## alpha-NbPd₃
r2SCAN results
lattice parameter a: 3.900 angstrom
c: 8.029 angstrom
mass density: 11.21 g/cm³
average nearest-neighbor distance: 2.758 angstrom
mean bond length at the Pd site for 12-fold coordination: 2.785 angstrom
experimental value: a = 3.87, c = 7.96 Å (diffraction)